Computed values

the (110) Fe₄ZnGa surface (C2/m, #12) (7.0 Å film) was studied in r²SCAN, where its surface energy γ equals 1.41 J/m^2. C34H28O2 (P-1) was studied in r2SCAN+rVV10, where its convex hull distance ΔE_hull equals 169 meV per atom, its cohesive energy equals 5.26 eV per atom and its mass per unit volume equals 1.33 g cm⁻³. Electrons in MgSiAsP (Cc, #9) was studied in HSE06 with spin–orbit coupling, where its (PF/τ)_max (300 K, abs(S) ≥ 100 μV/K) equals 2.4 ×10¹⁰ W/(m K² s), its (PF/τ)_max (600 K, abs(S) ≥ 100 μV/K) equals 8.5 ×10¹⁰ W/(m K² s) and its (PF/τ)_max (900 K, abs(S) ≥ 100 μV/K) equals 38 ×10¹⁰ W/(m K² s). Within r²SCAN, α-LiIO₃ is found to have a refractive index n⊥ for polarisation normal to c of 1.897 and a refractive index for light polarized along the c axis of 1.766. Experiment gives it a refractive index of 1.8482 (at 1529.6 nm, in the basal plane, 298 K) and a refractive index of 1.719 (at 1060 nm, along c). Holes in Dy₃InC (Pm3̄m, #221) was studied in r2SCAN with spin–orbit coupling (remark: The undoped crystal's own electrons and holes change the coefficient by 10 μV/K or more up to 10²⁰ per cm³ at 300 K, up to 10²⁰ at 600 K and up to 10²¹ at 900 K, and the second set's often at heavier doping and lower temperature too. Those values, of which some even have their sign reversed, hang on the overlap, and on giving electrons and holes the same relaxation time. r2SCAN can close a real gap. In the DFT code and without spin-orbit coupling, HSE06 gives these bands no gap), where its thermoelectric power at 900 K and a carrier density of 1e+18 cm⁻³ equals -25 uV/K, its thermoelectric power at 900 K and a carrier density of 1e+19 cm⁻³ equals -23 uV/K, its thermoelectric power at 900 K and a carrier density of 1e+20 cm⁻³ equals -4 uV/K and its thermoelectric power at 900 K and a carrier density of 1e+21 cm⁻³ equals 108 uV/K. LaRhTl (P6̄2m, #189) was studied in r²SCAN, where its principal component of the electric field gradient at the lanthanum site equals 3.54 ×10²¹ V/m², its EFG asymmetry (La) equals 0.42, its size of the La NMR quadrupolar coupling CQ equals 17.6 MHz, its La NQR frequency ν_NQR (highest line) equals 3.71 MHz, its principal component of the electric field gradient at the thallium site equals 5.08 ×10²¹ V/m² and its EFG asymmetry (Tl) equals 0.18. Gd₂I₅ (P2₁/m, #11) was studied in r2SCAN+rVV10, where its volume equals 37.5 Å3/atom. the aluminum (111)/monolayer hafnium diselenide junction was studied in r2SCAN+rVV10, where its unrelaxed work of separation W_sep equals 0.480 J/m^2, its monolayer–substrate separation equals 2.96 Å and its contact work function equals 4.05 eV. Na2Cu2PuSe4 (C2/m) was studied in r²SCAN, where its per-atom electron population of the occupied Cu(3d) states equals 9.7, its centre of gravity of the occupied Cu 3d states with respect to the Fermi energy equals -2.27 eV, its per-atom electron population of the occupied Pu(6d) states equals 2.5, its per-atom electron population of the occupied Pu(5f) states equals 5.2, its centre of gravity of the occupied Pu 5f states with respect to the Fermi energy equals -1.53 eV and its per-atom electron population of the occupied Se(4p) states equals 4.7. ZrGa (Cmcm, #63) was studied in r²SCAN, where its volume equals 19.2 Å3/atom. In the lab, ZrGa (I41/amd) shows a volume of 19.20 Å³/atom (diffraction). Within r²SCAN, a random alloy of MnIr₀.₂₅Pt₀.₇₅ (P4/mmm, #123) is found to have a mean abs. μ_spin in Mn spheres of 3.93 μB. The point defect B_S in Tl₃BS₃ (P2₁/m, #11) (site 4f at 0.25 0.59 0.18) was studied in r2SCAN with HSE06 band edges, where its ZPL of the conduction-band-to-defect transition (initial charge state +3) equals 1.38 eV, its structural relaxation energy after a defect of charge +3 captures an electron equals 0.85 eV, its photoluminescence peak energy for radiative recombination of a conduction-band electron with the defect in charge state +3 equals 0.53 eV and its emission linewidth at 300 K for electron capture by the +3 charge state equals 0.50 eV. Within r2SCAN+rVV10, KMgPO₄·6H₂O (Pmn2₁, #31) is found to have a per-atom electron population of the occupied K(3p) states of 6.0, a VBM-referenced center of mass of the occupied K 3p partial DOS of -11.38 eV, a per-atom electron population of the occupied H(1s) states of 0.4, a VBM-referenced center of mass of the occupied H 1s partial DOS of -6.67 eV, a per-atom electron population of the occupied P(3p) states of 1.1 and a VBM-referenced center of mass of the occupied P 3p partial DOS of -4.27 eV. Within PBEsol, AgScS2 (P-4m2) is found to have a CBM effective mass of 1.54 m₀. Sc₂Hf₂O₇ (C2/m, #12) was studied in r²SCAN, where its principal component of the electric field gradient at the scandium site equals -3.90 ×10²¹ V/m², its EFG asymmetry (Sc) equals 0.69, its size of the Sc NMR quadrupolar coupling CQ equals 20.8 MHz, its Sc NQR frequency ν_NQR (highest line) equals 4.23 MHz, its principal component of the electric field gradient at the hafnium site equals -19.4 ×10²¹ V/m² and its EFG asymmetry (Hf) equals 0.22. Within r²SCAN, LaCu₂Zn (Pnma, #62) is found to have a free-carrier plasma energy without interband screening of 3.88 eV, a minimum unscreened ħω_p over polarizations of 2.91 eV, a position of the lowest plasmon resonance of 12.31 eV, a plasmonic quality factor −ε1/ε2 at 633 nm of 0.21, an αs (opaque sample) of 37 % and a luminous transmittance T_lum for a 10 nm thin film of 24 %. C₁₀H₈N₄O₂ (P1̄, #2) was studied in r2SCAN+rVV10, where its convex hull distance ΔE_hull equals 439 meV per atom, its cohesive energy equals 4.97 eV per atom and its mass per unit volume equals 1.53 g cm⁻³. BaSrCl₂Br₂ (P4mm, #99) was studied in PET-OMAD-S (machine-learned potential), where its formation energy referenced to the P4/nmm phases of SrClBr and BaClBr equals 6.172 meV per atom. Within r²SCAN, BiInSb₂S₆ (Imm2, #44) is found to have a mass per unit volume of 5.296 g cm⁻³, a mean nearest-neighbour distance of 2.649 Å, an a of 3.938 Å, a b of 5.556 Å, a c-axis lattice parameter of 21.77 Å and a mean bond length between the S site and its 6 nearest neighbours of 2.918 Å. Au(AsF₆)F (Imma, #74) was studied in r²SCAN, where its principal component of the electric field gradient at the arsenic site equals -5.60 ×10²¹ V/m², its EFG asymmetry (As) equals 0.11, its size of the As NMR quadrupolar coupling CQ equals 42.1 MHz and its As NQR frequency ν_NQR (highest line) equals 21.1 MHz. TlCuSbTe₃ (P2₁/m, #11) was studied in r2SCAN+rVV10, where its intraband plasma frequency equals 2.07 eV, its root-mean-square Fermi velocity equals 3.66 ×10⁵ m/s, its product of electrical resistivity ρ and carrier mean free path λ equals 44.2 ×10⁻¹⁶ Ω m², its plasma frequency along the direction where it is lowest equals 1.27 eV, its largest principal plasma frequency equals 2.63 eV and its product of bulk resistivity and mean free path (ρ0λ) along the optimal axis equals 28.1 ×10⁻¹⁶ Ω m². Within r2SCAN+U, Zn₃V₉O₁₆ (C2, #5) is found to have an elastic stiffness constant C46 of -1.5 GPa. Within r2SCAN+rVV10, silicon triboride (010)/yttrium fluoride (010) is found to have a work of separation of 0.47 J/m^2, a shortest nearest-neighbour distance across the interface of 1.77 Å and an interfacial dipole of 0.94 eV. Within r²SCAN, the Ru 3d core level of Pr2Ru3Ge5 (P4/mnc) (reference: ruthenium, in space group 194) is found to have a binding energy EB (EF = 0) of 279.33 eV, a binding energy shift ΔEB of -0.67 eV, an initial-state BE shift of -0.83 eV and a core-level shift due to final-state effects of 0.16 eV.